When PbSrCl₄ [P4/mmm, tetragonal] is calculated with r²SCAN, the hole effective mass (harmonic mean over directions) is 1.353 m_e.
We ran r²SCAN on Ho₂O₂Se [P-3m1, trigonal] (calculated at 600 K) and found that its wavenumber below which modes carry 50% of the heat in a polycrystal with 100 nm grains is 92 cm-1 and its wavenumber below which modes carry 90% of the heat in a polycrystal with 100 nm grains is 153 cm-1.
When Li2Cu2TeO6 [C2/m] is calculated with HSE, the theoretical VBM–CBM gap is 3.92 eV.
When Ge₂SbO₆ [C2/c, monoclinic] is calculated with r²SCAN (remark: metallic, and in good metals electrons carry most of the heat), the bulk modulus divided by modulus of rigidity is 1.92, the longitudinal sound velocity vL is 4.58 km/s, the shear wave velocity is 2.54 km/s, the vm is 2.83 km/s, the Debye temp. is 350 K and the minimal lattice thermal conductivity (k_min) is 0.93 W/m-K.
When rubidium hexafluororuthenate(V) [R-3m, rhombohedral] is calculated with r²SCAN, the average partial charge on rubidium by Bader partitioning is 0.95 e, the average partial charge on ruthenium by Bader partitioning is 2.54 e and the average partial charge on fluorine by Bader partitioning is -0.58 e.
When Ni₂TaSe₆ [C2/m, monoclinic] is calculated with r²SCAN+rVV10, the on-site magnetic moment m_Ni is 0.34 μ_B and the on-site magnetic moment m_Ta is 0.13 μ_B.
When NbSi3CGe3 [Pmm2] is calculated with HSE, the cell volume per atom is 18.9 Å3/atom.
When the (110) facet of chalcopyrite copper indium selenide [I-42d, tetragonal] is calculated with r²SCAN+rVV10, the surface IP is 5.13 eV. Experiment gives CuInSe2 (I-42d) a surface ionisation energy of 5.65 eV (single crystal, (011) face, photoelectron spectroscopy).
We ran r²SCAN on Co₃MnTaSc [R3m, rhombohedral] and found that its crystallographic density Dx is 9.36 g/cm^3, its E_hull (compound itself excluded from the hull) is 134 meV atom⁻¹, its cohesive energy Ec is 5.03 eV/atom and its D(EF) is 0.68 per eV per atom.
We ran r²SCAN on Zn₄CO [P1, triclinic] and found that its crystallographic density Dx is 5.84 g/cm^3, its E_hull (compound itself excluded from the hull) is 86 meV atom⁻¹, its cohesive energy Ec is 3.18 eV/atom and its D(EF) is 0.15 per eV per atom.
We ran r²SCAN+rVV10 on Ba2AuZrTe5 [Cmc21] and found that its D(EF) with spin-orbit interaction is 0.35 per eV per atom.
When FeScSi [Pnma, orthorhombic] (double counting: fixed, kelvin: 600) is calculated with r²SCAN+DMFT at 600 K with a fixed double counting, paramagnetic, the PM-state E_gap (DMFT) is 0.0 eV.
When dimanganese arsenide [P4/nmm, tetragonal] is calculated with r²SCAN, the ρ × λ (worst axis) is 50.9 ×10⁻¹⁶ Ω m².
We ran r²SCAN on Sc3Au4Ga4 [Immm] and found that its L* (CIELAB colour) is 74, its colour parameter a* is 1, its b* value is -2 and its CIELAB chroma is 2.
When GaHo₃S₆ [Cmc2₁, orthorhombic] is calculated with r²SCAN shifted to the HSE06 gap (remark: 4f levels left out), the photon energy at which the direct absorption coefficient reaches 1 μm⁻¹ is 3.31 eV, the theoretical absorption onset relative to the band gap is 0.25 eV, the photon energy at which the direct absorption coefficient reaches 10 μm⁻¹ is 3.91 eV, the absorption coefficient at 589 nm from direct transitions is 0.00 per μm and the photovoltaic efficiency limit of a 0.5 μm film from direct optical transitions is 2.2 %.
When S on F's site in Ba3AlF9 [Pnma] (site 4c at 0.36 0.25 0.65) is calculated with r²SCAN with HSE06 band edges (remark: further charges may be stable), the E(+1/+3) - E_VBM is 2.79 eV, the E_CBM - E(+1/+3) is 6.16 eV, the E(0/+1) - E_VBM is 3.23 eV, the E_CBM - E(0/+1) is 5.72 eV, the E(-1/0) - E_VBM is 4.17 eV and the E_CBM - E(-1/0) is 4.78 eV.
When KMg₂(HPO₄)(PO₄)·15H₂O [P1, triclinic] is calculated with r²SCAN+rVV10, the avg. Bader vol. (K) is 20.6 Å^3, the avg. Bader vol. (Mg) is 4.8 Å^3, the avg. Bader vol. (H) is 1.7 Å^3, the avg. Bader vol. (P) is 2.9 Å^3 and the avg. Bader vol. (O) is 17.5 Å^3.
When NiCuBa₂O₄ [C2/m, monoclinic] (under biaxial strain of -2% in the (001) plane) is calculated with r²SCAN+rVV10, the cell volume per atom is 15.2 Å3/atom.
We ran r²SCAN+rVV10 on α-Co₂Si (101)/orthorhombic SrSn (010) and found that its work of separation W_sep is 1.77 J m-2, its minimum interfacial distance is 2.61 Å and its contact potential across the interface is 2.96 eV.
When Pt₄Sr₂P₃ [I-4m2, tetragonal] is calculated with r²SCAN (remark: metallic, and in good metals electrons carry most of the heat), the bulk modulus divided by modulus of rigidity is 3.55, the longitudinal sound velocity vL is 4.13 km/s, the shear wave velocity is 1.87 km/s, the vm is 2.11 km/s, the Debye temp. is 236 K and the minimal lattice thermal conductivity (k_min) is 0.62 W/m-K.
When PbCdSe₂O₆ [R-3, rhombohedral] is calculated with r²SCAN, the me* in the ab plane is 0.76 m_e and the electron effective mass me* along the c direction is 0.66 m_e.
When Ag₂Pt₂La [I4/mmm, tetragonal] is calculated with r²SCAN, the average interband dielectric loss factor ε″ over the 800–2500 nm band is 22.
When PtAsS [P2₁3, cubic] is calculated with r²SCAN, the L* (CIELAB colour) is 66, the colour parameter a* is -6, the b* value is -6 and the CIELAB chroma is 8.
We ran r²SCAN on Zn₅Pd₆Mn [Cmmm, orthorhombic] and found that its average partial charge on manganese by Bader partitioning is 0.89 e, its average partial charge on palladium by Bader partitioning is -0.52 e and its average partial charge on zinc by Bader partitioning is 0.45 e.